Computed values

1. Au2SiS4 in I222: r²SCAN+rVV10 cell volume per atom 23.7 Å^3/atom
2. W₃ReB₄ in Imm2: DFT-r2SCAN cell volume per atom 10.2 Å^3/atom
3. U2RuSb4 in P-4m2: r²SCAN+rVV10 cell volume per atom 25.5 Å^3/atom
4. Ti₄NbTc in C2/m: DFT-PBEsol cell volume per atom 16.1 Å^3/atom
5. InAl₂As₃ in Imm2: GFN1-xTB (tight binding) cell volume per atom 22.8 Å^3/atom
6. 1T-palladium ditelluride: r²SCAN+rVV10 cell volume per atom 24.5 Å^3/atom [measured: volume 23.90 Å³/atom (113 K, diffraction)]
7. MnCoRhAs in F-43m: DFT-r2SCAN cell volume per atom 13.2 Å^3/atom
8. Al2Cr2S5 in P1: DFT-r2SCAN cell volume per atom 19.8 Å^3/atom